Simulation summary

Y<sub>5</sub>Ge<sub>2</sub>O<sub>12</sub> (C2/m, #12)
functional: r²SCAN
remark: In frozen waves, with the same functional and other k-points, the mode nearest to the one at 95 cm⁻¹ lies at 113, so that frequency is doubtful
pressure coefficient of the highest-frequency mode: 5.1 cm-1/GPa
Grüneisen parameter of the highest-frequency mode: 1.25
smallest Gruneisen parameter of phonon modes at 50 cm-1 and above: 0.4
K: 166 GPa

palladium thiophosphate (P-3m1, #164)
functional: r2SCAN+rVV10
pressure coefficient of the highest-frequency mode: 0.4 cm-1/GPa
Grüneisen parameter of the highest-frequency mode: 0.01
smallest Gruneisen parameter of phonon modes at 50 cm-1 and above: -0.2
K: 19 GPa
experimental value: bulk modulus = 17 GPa (powder, synchrotron XRD in a diamond anvil cell)

B2 iron monosilicide
functional: r²SCAN
pressure coefficient of the highest-frequency mode: 3.2 cm-1/GPa
Grüneisen parameter of the highest-frequency mode: 2.55
smallest Gruneisen parameter of phonon modes at 50 cm-1 and above: 2.55
K: 268 GPa
experimental value: bulk modulus = 225 GPa (powder, experimental equation of state to 67 GPa)

SrAl<sub>4</sub>Sb<sub>2</sub>O<sub>12</sub> (I4/m, #87)
functional: r²SCAN
pressure coefficient of the highest-frequency mode: 6.5 cm-1/GPa
Grüneisen parameter of the highest-frequency mode: 1.20
smallest Gruneisen parameter of phonon modes at 50 cm-1 and above: -0.7
K: 156 GPa